Calculated properties

Task: estimate the PBE+D3 result for langasite-type Sr$_{3}$Ga$_{3}$TaSi$_{2}$O$_{14}$.
Answer: volume 13.3 Å^3/atom
As measured, it has a volume of 13.15 Å³/atom (diffraction).

Q: What does r2SCAN give for Y$_{2}$In [Pnma, #62] (no spin)?
A: The volume is 28.8 Å^3/atom.
In the lab, Y2In (P63/mmc) shows a volume of 28.26 Å³/atom (diffraction).

Q: What does r2SCAN give for In3Al2As5 [R3m]?
A: The volume is 26.2 Å^3/atom.

Task: estimate the r2SCAN result for Sc$_{8}$Ga$_{2}$Bi [C2/m, #12].
Answer: volume 22.2 Å^3/atom

Q: What does r2SCAN give for Cu$_{2}$GaAlSe$_{4}$ [I$\bar{4}$, #82]?
A: The volume is 21.7 Å^3/atom.

Task: estimate the PET-MAD-S 1.6 (machine-learned potential) result for Ga7AlAs2Sb6 [R3m].
Answer: volume 27.4 Å^3/atom

Q: What does r2SCAN give for MnPd3Al4 [P4/mmm]?
A: The volume is 14.2 Å^3/atom.

Q: What does HSE06 give for Zr$_{2}$Ag$_{2}$InSn$_{3}$ [Fmmm, #69]?
A: The volume is 21.2 Å^3/atom.

Q: What does r2SCAN give for ZrWB$_{4}$ [Cmmm, #65]?
A: The volume is 9.9 Å^3/atom.

Task: estimate the PBEsol result for Si$_{2}$Ge$_{3}$ [C2/m, #12].
Answer: volume 21.6 Å^3/atom

Q: What does r2SCAN give for SrPt$_{2}$Sn$_{2}$ [P2$_{1}$/m, #11]?
A: The volume is 23.2 Å^3/atom.

Task: estimate the r2SCAN result for K3HoSi3O9 [Pmn2_1, no. 31].
Answer: volume 16.1 Å^3/atom

Task: estimate the HSE06+D3 result for HgI [I4/mmm] (at 0.5 GPa).
Answer: volume 35.7 Å^3/atom
Measurements on HgI (I4/mmm) at ambient pressure find a volume of 35.39 Å³/atom (diffraction).

Task: estimate the r2SCAN result for Nd$_{2}$Pt$_{3}$P [Fmmm, #69].
Answer: volume 21.2 Å^3/atom

Q: What does PBEsol give for Zr$_{4}$ZnC$_{2}$Bi [P$\bar{6}$m2, #187]?
A: The volume is 17.3 Å^3/atom.

Q: What does HSE06+D3(BJ) give for C14H16N2O6 [P-1] (at 8 GPa)?
A: The volume is 6.8 Å^3/atom.
In the lab, C14H16N2O6 (P-1) at ambient pressure shows a volume of 9.51 Å³/atom (298 K, diffraction).

Q: What does BEEF-vdW give for Ni$_{2}$AuAgSb$_{4}$ [P2/m, #10]?
A: The volume is 21.5 Å^3/atom.

Q: What does MACE-MPA-0 (machine-learned potential) give for Ca2Al3 [Immm]?
A: The volume is 24.5 Å^3/atom.

Q: What does r2SCAN give for MgZn10Ga2 [Fmmm]?
A: The volume is 15.6 Å^3/atom.

Task: estimate the BEEF-vdW result for SrBiO$_{3}$ [R$\bar{3}$, #148].
Answer: volume 16.4 Å^3/atom
Experiment gives SrBiO3 (P21/c) a volume of 15.38 Å³/atom (diffraction).

Q: What does r2SCAN give for Mo2Cu3Ag3 [Amm2]?
A: The volume is 14.9 Å^3/atom.

Task: estimate the r2SCAN result for Y$_{4}$SbS$_{3}$ [Cmmm, #65].
Answer: volume 23.3 Å^3/atom

Q: What does PBEsol give for Ta$_{4}$GeSn$_{3}$ [Cm, #8]?
A: The volume is 18.9 Å^3/atom.

Q: What does r2SCAN give for ScNiC$_{2}$ [P4/nmm, #129]?
A: The volume is 10.2 Å^3/atom.

Q: What does PBEsol give for NaSbSe$_{2}$ [R$\bar{3}$m, #166] (+1.5% biaxial strain in the (11-20) plane)?
A: The volume is 25.9 Å^3/atom.

Q: What does HISS give for LaRh$_{2}$PtB [P4/mmm, #123]?
A: The volume is 15.6 Å^3/atom.

Task: estimate the PBEsol result for Pb$_{4}$MgS$_{5}$ [R$\bar{3}$m, #166].
Answer: volume 24.1 Å^3/atom

Task: estimate the r2SCAN+rVV10 result for Ge$_{2}$SeS [Pmc2$_{1}$, #26].
Answer: volume 22.4 Å^3/atom

Q: What does r2SCAN+rVV10 give for KLi$_{2}$(OH)$_{3}$ [P2$_{1}$/m, #11]?
A: The volume is 9.2 Å^3/atom.

Task: estimate the r2SCAN result for GdMoO5 [P21/c].
Answer: volume 14.9 Å^3/atom

Q: What does HSE06 give for InMnGaF6 [P312]?
A: The volume is 17.1 Å^3/atom.

Q: What does r2SCAN give for CsRbZnF5 [Pmmm]?
A: The volume is 19.7 Å^3/atom.